Crystal & Symmetry & System & Functional & Volume [Å³/atom] & experimental value \\
\hline
ordered CdS0.2Se0.2Te0.6 & R3m, rhombohedral & -1.6% axial strain in the [0001] direction & DFT-PBEsol & 30.7 & - \\
InNbO4 & P2/c, monoclinic & - & DFT-r2SCAN & 12.1 & volume = 11.96 Å³/atom (diffraction) \\
MgNiZn & Cmcm & - & DFT-r2SCAN & 13.8 & - \\
BaPr3Cu4 & P-6m2 & - & r2SCAN+rVV10 & 27.5 & - \\
Ca2TiTaN4 & P2/m & - & DFT-r2SCAN & 11.8 & - \\
SiO2 & Imma, orthorhombic & - & DFT-r2SCAN & 18.5 & SiO2 (P3221): volume = 12.56 Å³/atom (diffraction) \\
HfSnO4 & Cmmm & - & DFT-r2SCAN & 12.3 & - \\
KMnHTe & P3m1 & - & r2SCAN+rVV10 & 25.7 & - \\
TaNb2Pt3 & P4/mmm, tetragonal & - & MACE-MPA-0 (machine-learned potential) & 16.4 & - \\
TaZrInAl & P4mm & - & DFT-r2SCAN & 19.1 & - \\
MgInGaTe4 & I-4, tetragonal & - & DFT-PBEsol & 32.7 & - \\
Hf2CP & R-3m, rhombohedral & - & DFT-r2SCAN & 15.1 & - \\